epsilon-NbN by r2SCAN meta-GGA => volume per atom 10.8 Å^3/atom; vs experiment: NbN (Fm-3m): volume = 10.52 Å³/atom (diffraction)
BaPd(SO₄)₂ in C2/m, #12 by r2SCAN meta-GGA => elastic stiffness constant C46 -9.7 GPa
SnO₂(100) deposited on AlAs(110) by r2SCAN+rVV10 => ideal work of separation (W_sep) 1.51 J m⁻², minimum atom–atom distance between film and substrate 1.76 Å, interface dipole (ID) 0.455 eV
Ga₄AsP₃ in P-43m, #215, electron carriers by r2SCAN + spin-orbit coupling => Seebeck coefficient α for a doping density of 1e+18/cm³ at 900 K -629 uV/K, Seebeck coefficient α for a doping density of 1e+19/cm³ at 900 K -436 uV/K, Seebeck coefficient α for a doping density of 1e+20/cm³ at 900 K -273 uV/K, Seebeck coefficient α for a doping density of 1e+21/cm³ at 900 K -149 uV/K
Y₈Ru in P-62m, #189 by r2SCAN meta-GGA => logarithmic volume derivative of the magnetic moment 2.82, B 43.2 GPa
GaGe in F-43m, #216 by r2SCAN meta-GGA => formation enthalpy 0.18 eV/atom
SrSnS₃ in Pnma, #62, hole-type charge carriers by r2SCAN + spin-orbit coupling (remark: The undoped crystal's own electrons and holes change the coefficient by 10 μV/K or more up to 10¹⁸ per cm³ at 900 K, and the second set's often at heavier doping and lower temperature too. Those values hang on the gap, and on giving electrons and holes the same relaxation time. r2SCAN usually makes a gap too narrow. HSE06 gives these bands a gap of 1.61 eV) => maximum power factor divided by relaxation time at 300 K 15 ×10¹⁰ W/(m K² s), maximum power factor divided by relaxation time at 600 K 28 ×10¹⁰ W/(m K² s), maximum power factor divided by relaxation time at 900 K 37 ×10¹⁰ W/(m K² s)
CuPt-type InGaP₂, 300 K by r2SCAN meta-GGA => cubic anharmonicity of the forces at classical thermal amplitudes as a percentage of the harmonic term 16, percentage of the inverse lifetime of heat-carrying phonons due to four-phonon collisions 20, percentage of κ_lat carried by phonon coherences 0.00